DFT results

With r²SCAN, we obtain for the (114) surface plane of Hf9GaGe4 (I4/mcm) a specific surface energy of 2.0 J m-2.

Calculations on the 2D heterostructure PtSTe/InSe with HSE06 with r²SCAN's spin-orbit shift yield a calculated bandgap of InSe of 2.388 eV and a calculated bandgap of PtSTe of 1.230 eV.

With r²SCAN, we obtain for Sr2Au5Ga4 (Fmmm) a N(EF) including spin-orbit coupling of 0.38 per eV per atom.

Calculations on PaPuSe4 (P4/mmm) with r²SCAN+rVV10 yield a Pa 6d PDOS per atom integrated over occupied states of 2.6, a Pa 5f PDOS per atom integrated over occupied states of 1.7, a protactinium 5f band centre (filled states only, Fermi level at zero) of -2.14 eV, a Pu 6d PDOS per atom integrated over occupied states of 2.0, a Pu 5f PDOS per atom integrated over occupied states of 5.4 and a plutonium 5f band centre (filled states only, Fermi level at zero) of -1.06 eV.

With r²SCAN with HSE06 band edges, we obtain for an O interstitial in triclinic La2W2O9 (defect formation energy minimized over growth conditions) a charge-state -2 formation energy (EF at the VB maximum) of 6.57 eV.

Calculations on a missing O atom in 2H-YCuO2 (P63/mmc) with r²SCAN with HSE06 band edges (remark: further charges may be stable) yield a (+2/+1) double donor level above the valence band of 0.97 eV, a (+2/+1) double donor level below the conduction band of 2.98 eV, a (+1/0) donor level above the valence band of 1.33 eV and a (+1/0) donor level below the conduction band of 2.61 eV.

With r²SCAN, we obtain for CeCdTl (P63/mmc) a ρ of 9.26 g cm⁻³, an E_hull (compound itself excluded from the hull) of 44 meV atom⁻¹, a cohesive energy of the solid of 2.77 eV/atom and a DOS at EF of 0.53 per eV per atom.

With r²SCAN, we obtain for FeSn2 (I4/mcm) (at 300 K) a heat-carrier mean free path (median) of 34 nm, a median group velocity of heat-carrying phonons of 2.4 km/s and a median relaxation time of heat-carrying phonons of 13 ps.

Calculations on YRu2Al10 (Cmcm) with r²SCAN (remark: metallic, and in good metals electrons carry most of the heat) yield a Pugh's ductility index (B/G) of 1.64, a longitudinal sound velocity of 7.10 km/s, a transverse wave speed cT of 4.12 km/s, an average sound velocity of 4.57 km/s, a θD of 539 K and a κL,min of 1.3 W/m-K.

With HSE06, we obtain for a Li interstitial paired with substitutional Zn in silicon-I a binding energy of the complex for EF at the VBM (positive = bound) of 0.46 eV, a binding energy of the complex for EF at midgap (positive = bound) of 1.11 eV, a binding energy of the complex for EF at the CBM (positive = bound) of 1.16 eV and a binding energy of the complex for neutral pair from neutral constituents (positive = bound) of 1.60 eV.

With r²SCAN, we obtain for Zn3Al2Se6 (R3) (remark: without LO-TO splitting) a highest phonon wavenumber at q = 0 (without LO–TO splitting) of 364 cm⁻¹.

With HSE06, we obtain for RbCN (Pmmn) a calculated band gap Eg of 6.9 eV.

With r²SCAN, we obtain for ordered Mn2Ga0.5Al2.5 (C2/m) a surface energy of the most stable facet and termination of 1.13 J m-2, an electron work function for the energetically most favorable surface orientation and termination of 4.41 eV and an Al fraction of the lowest-energy surface in top view of 60 %.

Calculations on galena (lead sulfide) (Fm-3m) with vdW-DF2 yield a K0 of 47 GPa. Experiment gives PbS (Fm-3m) a bulk modulus of 52.88 GPa (galena, 298 K).

Calculations on ScTi5N6 (C2/m) with r²SCAN+DMFT at 600 K, paramagnetic yield a DMFT mass renormalization of 1.18, a Sommerfeld coefficient γ per formula unit from DMFT of 11.6 mJ/(mol K²), an instantaneous local moment (DFT+DMFT) of 1.414 Bohr magnetons, a long-time μ_loc (DMFT) of 0.08 Bohr magnetons and a charge gap of the paramagnetic DMFT solution of 0.0 eV.

Calculations on MnCo5Ge3 (P63/mcm) with r²SCAN yield a Mn 3d PDOS per atom integrated over occupied states of 5.7, a manganese 3d band centre (filled states only, Fermi level at zero) of -2.67 eV, a Co 3d PDOS per atom integrated over occupied states of 8.0, a cobalt 3d band centre (filled states only, Fermi level at zero) of -2.03 eV, a Ge 4s PDOS per atom integrated over occupied states of 1.4 and a germanium 4s band centre (filled states only, Fermi level at zero) of -9.91 eV.

Calculations on NiAs-type IrSn (P63/mmc) (+0.75% biaxial strain in the (11-20) plane) with r²SCAN yield a mean atomic volume of 20 Å³ per atom. Experiment gives unstrained IrSn (P63/mmc) a volume of 19.05 Å³/atom (diffraction).

Calculations on V5Mn4Fe (P4/mmm) with r²SCAN yield a lightness (L*) of 75, an a* of 2, a CIELAB yellow-blue coordinate b* of -1 and a chroma in the CIE L*a*b* colour space of 2.

Calculations on KNdGeS4 (P21) (temp. 600 K) with r²SCAN+rVV10 yield a lattice heat conductivity of 0.56 W/m-K, a lattice contribution to thermal conductivity in the isotopically pure limit of 0.56 W/m-K, a lattice thermal conductivity of a polycrystal with 100 nm grains of 0.51 W/m-K, a phonon thermal diffusivity of 0.36 mm²/s, an isochoric volumetric heat capacity of 1.57 MJ/(m³ K) and a heat-capacity-weighted relative anharmonic linewidth (% of phonon frequency) of 7.5.

Calculations on perovskite barium hafnium sulfide with r²SCAN yield a distance to the convex hull of 0.0 meV atom⁻¹, a cohesive energy of the solid of 5.59 eV/atom, a ρ of 5.55 g cm⁻³ and a formation energy with SOC of -2.138 eV/atom.

With r²SCAN, we obtain for Ag2CdGeS4 (Pna21) an electron Fröhlich parameter αe of 0.459, a conduction-band polaron binding energy of 14 meV, an electron-polaron mass m_pol of 0.19 m_e, a hole Fröhlich parameter αh of 1.19, a polaron binding energy for holes of 37 meV and a polaron-renormalised hole mass of 1.5 m_e.

Calculations on a neutral missing As atom (site 1 of 2) in Al4NAs3 (C2) (simulation box of 48 atoms) with HSE06 yield a D(E) averaged from about 0.4 eV below to about 0.4 eV above EF of 0.065 states/eV per atom.

With rVV10, we obtain for C10H8N2 (P21/c) (+3% uniaxial deformation along [001]) a mean atomic volume of 10 Å³ per atom. Experiment gives unstrained C10H8N2 (P21/c) a volume of 10.67 Å³/atom (100 K, diffraction).

With r²SCAN, we obtain for TmNiSi2 (Cmcm) a reflectivity (450 nm) of 46 %, a reflectivity (550 nm) of 50 %, a reflectivity (633 nm) of 46 % and a reflectivity (650 nm) of 45 %.

Calculations on Si at the Y position paired with Si at the Y position in cubic yttrium oxide with HSE06 yield a metastable (+2/+1) double donor level above the valence band of 4.71 eV and a metastable (+2/+1) double donor level below the conduction band of 0.95 eV.

With r²SCAN+rVV10, we obtain for Rb2TlBiBr6 (P21/c) a NN Bi–Br separation of 2.85 Å, a NN Tl–Br separation of 3.18 Å and a NN Rb–Br separation of 3.40 Å.

With r²SCAN + SOC, we obtain for Zn2PdO4 (Imma) (remark: The undoped crystal's own electrons and holes change the coefficient by 10 μV/K or more up to 10¹⁸ per cm³ at 300 K, up to 10²⁰ at 600 K and up to 10²⁰ at 900 K, and the second set's often at heavier doping and lower temperature too. Those values, of which some even have their sign reversed, hang on the gap, and on giving electrons and holes the same relaxation time. r2SCAN usually makes a gap too narrow. HSE06 gives these bands a gap of 1.53 eV) an intrinsic Seebeck coefficient along the a axis at 300 K of -97 μV/K, an intrinsic Seebeck coefficient along the a axis at 600 K of -50 μV/K, an intrinsic Seebeck coefficient along the a axis at 900 K of -34 μV/K, a thermopower S (undoped, b direction, 300 K) of -393 μV/K, a thermopower S (undoped, b direction, 600 K) of -315 μV/K and a thermopower S (undoped, b direction, 900 K) of -269 μV/K.

With r²SCAN, we obtain for Sr2Rh6P5 (I4/mmm) a K0 of 109 GPa.

With r²SCAN, we obtain for CaBiIrO6 (P-31c) a magnetization M of 0.0 μ_B/atom.

With r²SCAN, we obtain for CuMnNbS4 (Imma) a fractional change in magnetic moment per fractional change in volume of 0.51 and a bulk modulus B of 80.0 GPa.

With PET-OMat-S (machine-learned potential), we obtain for Y4AlGaN6 (C2/m) a Voigt–Reuss–Hill shear modulus of 56.88 GPa, an E_Hill of 152.5 GPa, a maximum zone-centre phonon frequency ω_max of the modelled cell of 595.1 cm⁻¹, a Poisson's ratio (Voigt–Reuss–Hill average) of 0.340, a polycrystalline longitudinal elastic wave velocity vl of 6.431 km/s and a polycrystalline shear wave velocity of 3.166 km/s.

Calculations on TiAuGeSi (P4/nmm) with revTPSS yield a mean atomic volume of 16 Å³ per atom.